Within r²SCAN, Ni6AlSi (P4/mmm) is found to have a Js of 0.17 T and an electron spin polarisation at εF of -72 %.
Within r²SCAN, FeGaV2 (F-43m, no. 216) is found to have a Js of 0.66 T and an electron spin polarisation at εF of -30 %.
ScHfZnGa (P4mm) was studied in r²SCAN, where its Js equals 0.013 T and its electron spin polarisation at εF equals 9 %.
Within r²SCAN, KO2Pu (P63/mmc, no. 194) is found to have a Js of 0.84 T.
Mn5PdS8 (F-43m) was studied in r²SCAN, where its Js equals 0.41 T and its electron spin polarisation at εF equals 91 %.
Within r2SCAN+U, FeLa2O6Pd (C2/m, no. 12) is found to have a Js of 0.37 T.
B4Fe3Mn (Pmm2, no. 25) was studied in r²SCAN, where its Js equals 1.47 T and its electron spin polarisation at εF equals -36 %.
NaCu2F6 (C2/m) was studied in r²SCAN, where its Js equals 0.32 T.
Within r²SCAN, Co7Lu2 (R-3m, no. 166) is found to have a Js of 0.99 T.
Within r²SCAN, Ac2IrLiO6 (P21/c, no. 14) is found to have a Js of 0.18 T and an electron spin polarisation at εF of -100 %.
MnPtSi (P-6m2, no. 187) was studied in r²SCAN, where its Js equals 0.99 T and its electron spin polarisation at εF equals -39 %. In experiments on MnPtSi (orthorhombic TiNiSi-type, Pnma), the saturation moment per atom is 1 μB (in a saturating field, 2 K, pulsed-field magnetisation up to 600 kOe).
Be2F8NaZn (C2/m, no. 12) was studied in r²SCAN, where its Js equals 0.083 T and its electron spin polarisation at εF equals -100 %.
Within r2SCAN+U, Mn3O6Ti (P1, no. 1) is found to have a Js of 1.39 T.
CsV2Br6 (C2/m) was studied in r2SCAN+U+rVV10, where its Js equals 0.19 T and its electron spin polarisation at εF equals 100 %.
EuKO3Pd (C2/m, no. 12) was studied in r²SCAN, where its Js equals 0.77 T.
Within r²SCAN, In2IrY6 (Amm2, no. 38) is found to have a Js of 0.10 T and an electron spin polarisation at εF of 56 %.
Within r2SCAN+U, NaSr3UO6 (R-3c) is found to have a Js of 0.066 T.
Within r²SCAN, IrNi2Sn (P4/mmm, no. 123) is found to have a Js of 0.19 T and an electron spin polarisation at εF of -19 %.
AgBa6Ru (P-31c, no. 163) was studied in r²SCAN, where its Js equals 0.021 T and its electron spin polarisation at εF equals -5 %.
Within r²SCAN, MnPt5 (Cmmm, no. 65) is found to have a Js of 0.67 T and an electron spin polarisation at εF of 23 %.
Within r²SCAN, CoPt3 (R-3m) is found to have a Js of 0.61 T and an electron spin polarisation at εF of -32 %. Experiment gives CoPt3 (Pm-3m) a saturation magnetisation of 0.377 T.
Within r²SCAN, CoFe6Ni (R-3m, no. 166) is found to have a Js of 2.41 T and an electron spin polarisation at εF of 13 %.
Within r2SCAN+U, NaLiMnO3 (C2/m) is found to have a Js of 0.63 T.
Within r2SCAN+rVV10, Cs3RuCl6 (C2/m) is found to have a Js of 0.035 T.